DFT results

formula & space group & case & theory & remark & result & experiment \\
\hline
Ca2Pt5InAl2 & P4/mbm & - & DFT-r2SCAN & - & interband ε2 (0.5 eV) 74; interband ε2 (0.75 eV) 49; interband ε2 (1 eV) 40; interband ε2 (1.25 eV) 29; interband ε2 (1.5 eV) 24; interband ε2 (2 eV) 15 & - \\
MnPd6Pt2 & C2/m & - & DFT-r2SCAN & - & formation energy -0.19 eV/atom & - \\
kagome Fe3Sn2 & - & - & r²SCAN+DMFT at 600 K with a fixed double counting, paramagnetic & - & paramagnet's gap by DMFT 0.0 eV; largest instantaneous local moment along one axis by DMFT 2.26 μB; paramagnet's largest lasting local moment along one axis by DMFT 1.60 μB & - \\
PtCu5In4 & P3m1 & - & DFT-PBEsol & - & volume 16.9 Å³/atom & - \\
Ti7Te12 & P-1 & - & r²SCAN+rVV10 & - & formation energy -0.83 eV/atom & - \\
Ga0.1875Al0.8125N/Ga0.75Al0.25N heterostructure on AlN(0001) & - & - & HSE06 + spin-orbit coupling & this method failed a lab check: barrier for holes & hole barrier from the first layer into the second -0.557 eV & - \\
Sn3O4 & P2_1/c & point defect C_O, site 4e at 0.23 0.68 0.5 & r²SCAN+rVV10 with HSE06 band edges & - & transition level below conduction band (+4/+2) 2.20 eV; transition level below conduction band (+2/+1) 2.20 eV; transition level above valence band (-1/-2) 2.12 eV; transition level below conduction band (-1/-2) 0.37 eV & - \\
chalcopyrite MgSiN2 & I-42d & at 20 GPa & r²SCAN0 & - & computed band gap 6.05 eV & MgSiN2 (wurtzite-type superstructure, orthorhombic, Pna21) at ambient pressure: band gap = 5.6 eV (powder, X-ray absorption and emission spectroscopy) \\
K2CaZrSe4 & P2/m & at 300 K & r²SCAN+rVV10 & - & median free path (heat carriers) 13 nm; median speed (heat carriers) 2.0 km/s; median lifetime (heat carriers) 6.5 ps & - \\
YMoO3 & Pnma & (100) facet, 5.9 Å film & DFT-PBEsol & not the ground state; doubtful & surface electron affinity 3.76 eV & - \\
Sc3AsTe & P21/m & (001) surface, ending in Sc over Te & DFT-r2SCAN & - & tensile surface stress averaged over directions 0.5 N/m & - \\
Si3Ge(112) [diamond structure (110)] on RbLaSe2(10-14) & - & - & r²SCAN+rVV10 with HSE06 band edges & - & valence offset (film less substrate) 1.57 eV; conduction offset (film less substrate) -0.48 eV & - \\
Sr3ZrV2O9 & C2 & - & r²SCAN+U and HSE06 & - & electronic permittivity 4.97; ionic permittivity 50.6; refractive index 2.23; birefringence 0.041; reflectance below the gap 0.145; electronic polarisability 25.2 Å³ per formula unit & - \\
HfTi3N & C2/m & (31-2) facet & DFT-r2SCAN & on (31−2), nearest to Ti & barrier to splitting adsorbed H2O in r2SCAN 0.12 eV; transition-state energy for splitting H2O in r2SCAN -0.844 eV & - \\
NbMnB2 & Pnma & - & DFT-r2SCAN & - & largest atomic moment 1.64 μB; magnetisation 0.00 T; size of the spin polarisation at Fermi level 0.00 %; lead of parallel spins over the best other order -39 meV per magnetic atom & - \\
PrGaTeO6 & P-31c & - & DFT-r2SCAN & 4f levels left out & energy above hull 0.0 meV/atom; density 6.07 g/cm³; formation energy with spin-orbit coupling -2.189 eV/atom & - \\
largely disordered ScZn on amorphous ZrO2 with 2 O/nm² between them & - & - & r²SCAN with HSE06 band edges & a learned potential made the glass; doubtful & hole barrier 4.398 eV & - \\
SrLaNi8B2 & P6/mmm & - & DFT-r2SCAN & - & quadrupole coupling size (La) 61.3 MHz; highest NQR line (La) 13.1 MHz; field gradient Vzz (B) -0.41 ×10²¹ V/m²; field gradient's asymmetry (B) 0.00; quadrupole coupling size (B) 0.399 MHz; highest NQR line (B) 0.199 MHz & - \\
InGaSe3 & Cc & - & DFT-PBEsol & - & formation energy -0.52 eV/atom & - \\
Pb3Zn2S2Te3 & Imm2 & - & DFT-PBEsol & - & formation energy -0.25 eV/atom & - \\
sillenite-type Bi12GeO20 & - & on the r2SCAN structure & G0W0@HSE06 & - & computed band gap 4.15 eV & band gap = 3.25 eV (optical) \\
Nb5Si3 & I4/mcm & - & phonons alone in r²SCAN, at 300 K & - & mean free path of electrons at 300 K in r2SCAN, with any correction for spin-orbit coupling 7.4 nm; phonon-limited resistivity at 300 K in r2SCAN, with any correction for spin-orbit coupling 25.41 μΩ cm & - \\
SrPdGe3 & I4mm & - & DFT-r2SCAN & - & field gradient Vzz (Sr) 1.43 ×10²¹ V/m²; field gradient's asymmetry (Sr) 0.00; quadrupole coupling size (Sr) 10.6 MHz; highest NQR line (Sr) 1.76 MHz & - \\
Cu4In2SnSb & Pm & - & DFT-HSE06 & - & volume 18.4 Å³/atom & - \\